{"formula": "LaFe4Cm3O12", "sg": "Pm", "xc": "r2SCAN+U shifted to the HSE06 gap", "static index of refraction (electronic only)": 2.28, "ε∞": 5.20, "n(589 nm)": 2.37, "long-wavelength Δn": 0.026, "589 nm birefringence": 0.030, "constringence": 18}
{"formula": "Ba2Fe4Nd2O11", "sg": "No. 65", "xc": "HSE06", "V/N [Å³/atom]": 13, "measured": "Ba2Fe4Nd2O11 (Pmna): volume = 12.74 Å³/atom (diffraction)"}
{"formula": "Sb2Te2S", "sg": "R-3m", "case": "electrons", "xc": "r2SCAN+SOC", "remark": "The undoped crystal's own electrons and holes change the coefficient by 10 μV/K or more up to 10¹⁸ per cm³ at 300 K, up to 10¹⁹ at 600 K and up to 10¹⁹ at 900 K, and the second set's often at heavier doping and lower temperature too. Those values hang on the gap, and on giving electrons and holes the same relaxation time. r2SCAN usually makes a gap too narrow. HSE06 gives these bands a gap of 0.15 eV", "thermoelectric power (TEP) at 900 K with doping of 1e+18 per cubic centimetre [uV/K]": -17, "thermoelectric power (TEP) at 900 K with doping of 1e+19 per cubic centimetre [uV/K]": -142, "thermoelectric power (TEP) at 900 K with doping of 1e+20 per cubic centimetre [uV/K]": -156}
{"formula": "Sn3Pt2Se10", "sg": "P-3m1", "xc": "BEEF-vdW", "remark": "doubtful: it includes the strain energy of another functional's geometry", "ΔEf [eV/atom]": -0.3}
{"formula": "C26H6F4N4S4", "sg": "No. 2", "xc": "r2SCAN+rVV10", "3p-projected electron count per S site in the occupied bands": 3.7, "occupied S 3p band center relative to the valence band maximum [eV]": -3.76, "2p-projected electron count per F site in the occupied bands": 5.0, "occupied F 2p band center relative to the valence band maximum [eV]": -6.97}
{"formula": "(1 2 1) olivine-type CaGaO4Y surface", "xc": "r2SCAN", "remark": "may be polar", "E_surf [J m⁻²]": 1.5}
{"formula": "Rh5CoAl6", "sg": "Cmmm", "xc": "r2SCAN+rVV10", "ΔEf [eV/atom]": -1.0}
{"formula": "AuSnF", "sg": "C2", "xc": "r2SCAN", "Vzz(F) [×10²¹ V/m²]": 7.42, "asymmetry parameter of the electric field gradient at F": 0.79}
{"formula": "(1 0 1) BiInPd2Ti2 surface", "sg": "No. 122", "case": "terminated by a half-occupied layer of Pd, with TiBi, Pd and TiIn beneath", "xc": "r2SCAN", "E_surf [J m⁻²]": 1.4}
{"formula": "AsHg", "sg": "No. 166", "xc": "r2SCAN+rVV10", "VB1–VB2 splitting [eV]": 0.56}
{"formula": "brannerite-type MnV2O6", "sg": "C2/m", "xc": "r2SCAN+U", "bulk modulus K [GPa]": 79}
{"formula": "cubic AsB", "xc": "r2SCAN", "one-dimensional r.m.s. amplitude of vibration of boron atoms at 0 K [angstrom]": 0.053, "one-dimensional r.m.s. amplitude of vibration of arsenic atoms at 0 K [angstrom]": 0.033}
{"formula": "non-crystalline Si0.59Al0.2Li0.12Y0.09Ox", "xc": "r2SCAN with HSE06's shift", "remark": "a learned potential made the glass", "computed optical band gap (Tauc) [eV]": 6.683, "n at 633 nm": 1.564}
{"formula": "RuGa3", "sg": "P42/mnm", "case": "(111) surface, ending in 2 Ga over Ru, from the bulk band edges", "xc": "r2SCAN", "CBM depth below vacuum [eV]": 4.0}
{"formula": "FeNpO4", "sg": "P21/c", "xc": "r2SCAN+U", "hull distance [meV per atom]": 92, "ρ [g/cc]": 7.65, "formation enthalpy with spin-orbit coupling [eV/atom]": -2.656}
{"formula": "AgPdSb2Sr", "sg": "No. 129", "xc": "r2SCAN", "computed electronic band gap [eV]": 0.0}